The element rubidium has an electron affinity of 0.49 eV.

Tables give the electron affinity of terbium as 0.13 eV.

Zinc has no positive electron affinity: its atomic anion is unbound.

The electron affinity of the copper atom is 1.24 eV.